First-principles data

| Formula | Symmetry | Case | Method | Remark | Result | measured |
|---|---|---|---|---|---|---|
| CuO₃Se | P1̄, No. 2 | - | r2SCAN shifted to the HSE06 gap | - | refractive index at 589 nm (at 27° from b) 1.93; refractive index at 589 nm (at 43° from c) 2.01; refractive index at 589 nm (at 27° from a) 2.17 | - |
| C₇H₁₀O₅ | P2₁, No. 4 | at 3 GPa | PET-OMAD-S+D3(BJ) (machine-learned potential) | - | volume 7 Å³ per atom | C7H10O5 (P21) at ambient pressure: volume = 8.64 Å³/atom (293 K, diffraction) |
| Br₂Pb₂Se | R3̄m, No. 166 | uniaxial strain ε = -3.6% along [11̄00] | r2SCAN+rVV10 | - | volume 32 Å³ per atom | - |
| B₂NiO₆Pt | R3̄, No. 148 | - | r2SCAN+U shifted to the HSE06 gap | - | refractive index at long wavelengths 2.15; electronic permittivity 4.63; refractive index at 589 nm 2.22; birefringence at long wavelengths 0.162; birefringence at 589 nm 0.185; Abbe number 21 | - |
| AlCu₅La₆ | Cmmm, No. 65 | - | r2SCAN | - | mean Bader charge (La) 1.16 e; mean Bader charge (Cu) -1.19 e; mean Bader charge (Al) -1.01 e | - |
| Cd₂SeTe | P3m1, No. 156 | - | vdW-DF3-opt2 | - | lowest optical phonon at the zone centre (negative if imaginary) 25.93 cm⁻¹ | - |
| SrGa2H2 | P-3m1 | - | r2SCAN | - | mean Bader basin volume (Sr) 18.5 Å³; mean Bader basin volume (Ga) 21.4 Å³; mean Bader basin volume (H) 8.5 Å³ | - |
| Mg₄SSe₂Te | P4̄m2, No. 115 | Ag_Mg defect | r2SCAN+rVV10, against HSE06's band edges | - | defect's acceptor level, above the valence-band top 1.31 eV; defect's deepest level, from the nearer band edge 1.31 eV; peak of the defect's emission 1.29 eV; defect's classical barrier to capture 1.61 eV | - |
| CaN₆Zr₄ | Cmcm, No. 63 | - | HSE06 | - | calculated least direct gap 1.56 eV; calculated band gap with spin-orbit coupling 1.52 eV | - |
| C₅Cl₅N | Pc, No. 7 | - | r2SCAN+rVV10 | - | energy above hull 77 meV/atom; cohesive energy 4.65 eV/atom; density 2.12 g/cm³ | - |
| BaHgO₂ | P6₃22, No. 182 | - | r2SCAN | - | energy above hull 48 meV/atom; cohesive energy 3.78 eV/atom; density 7.25 g/cm³; formation energy with spin-orbit coupling -1.743 eV/atom | - |
| Mo₃S₂SeTe₃ | Cm, No. 8 | at 6 GPa | HISS | - | calculated smallest direct gap 1.470 eV | - |
| amorphous Si2N2O | - | Zr on Si's site, mean over sites | HSE06 | this method missed its lab check in oxides; a learned potential made the glass | vertical level above valence band (charge -1 to 0) 2.17 eV; vertical level below conduction band (charge -1 to 0) 2.55 eV | - |
| RbPuSn2Br8 | P-1 | - | r2SCAN+U | - | mean Bader charge (Rb) 0.86 e; mean Bader charge (Pu) 1.96 e; mean Bader charge (Sn) 1.21 e; mean Bader charge (Br) -0.66 e | - |
| GaSbO4 | C2/m | - | PET-OMat-S (machine-learned potential) | - | shear modulus (Hill average) 49.54 GPa; Young's modulus (Hill average) 133.6 GPa; Poisson's ratio (Hill average) 0.348; longitudinal speed of sound in a polycrystal 6.241 km/s; transverse speed of sound in a polycrystal 3.011 km/s; elastic Debye temperature 429.2 K | - |
| hcp Re | P63/mmc | - | revTPSS | - | volume 14 Å³ per atom | volume = 14.71 Å³/atom (diffraction) |
| Pnma YScO3(110) on P63/mmc BaNiO3(10-10) | - | - | r2SCAN+rVV10 | - | work of separation 1.13 J/m²; shortest distance across 2.35 Å; interface dipole 1.03 eV | - |
| Fm-3m YN(100) on R-3c LaAlO3(01-12) | - | - | r2SCAN+rVV10 | - | shortest distance across 2.25 Å | - |
| GaInO₄Zn | R3m, No. 160 | - | r2SCAN | - | lowest optical phonon at the zone centre (negative if imaginary) 90.06 cm⁻¹; mean lattice thermal conductivity at 300 K 22.30 W/(m K); lattice thermal conductivity across the c axis at 300 K 24.77 W/(m K); lattice thermal conductivity along the c axis at 300 K 17.35 W/(m K); mean lattice thermal conductivity at 300 K with a single isotope of each element 22.77 W/(m K) | - |
| FO₃SeY | P2₁/c, No. 14 | - | r2SCAN | - | vibrational free energy (50 K) 62 meV/atom; vibrational free energy (100 K) 60 meV/atom; vibrational free energy (200 K) 50 meV/atom; vibrational free energy (298 K) 31 meV/atom; vibrational free energy (600 K) -62 meV/atom; vibrational free energy (1000 K) -242 meV/atom | - |
| open-framework Si (Si24) | Cmcm | Si vacancy, site 8f at 0 0.03 0.09, in the growth that favours it most | r2SCAN with HSE06 band edges | In silicon so small a cell misses the pairing of the vacancy's bonds, so +1 comes out stable, which it isn't, and in r2SCAN the levels were 0.4 eV off | formation energy with Fermi level at valence band top (charge +1) 3.75 eV; formation energy with Fermi level at valence band top (charge 0) 3.70 eV; formation energy with Fermi level at valence band top (charge -1) 4.42 eV; formation energy with Fermi level at valence band top (charge -2) 5.64 eV; formation energy with Fermi level at valence band top (charge -3) 7.14 eV | - |
| glassy AlN (atomic ratio Al:N = 50:50) | - | Nb_Al defect, mean of the individual site values | HSE06 | this method missed its lab check in oxides; a learned potential made the glass | vertical level above valence band (charge 0 to +1) 1.67 eV; vertical level below conduction band (charge 0 to +1) 1.85 eV; vertical level above valence band (charge -1 to 0) 2.32 eV; vertical level below conduction band (charge -1 to 0) 1.22 eV | - |
| Nb₂PdZr₂ | I4/mmm, No. 139 | - | r2SCAN | - | field gradient Vzz (Zr) 1.13 ×10²¹ V/m²; field gradient's asymmetry (Zr) 0.00; quadrupole coupling size (Zr) 4.79 MHz; highest NQR line (Zr) 1.44 MHz; field gradient Vzz (Nb) 6.60 ×10²¹ V/m²; field gradient's asymmetry (Nb) 0.00 | - |
| IrY₃ | Pnma, No. 62 | - | r2SCAN | - | mean Bader charge (Y) 1.08 e; mean Bader charge (Ir) -3.25 e | - |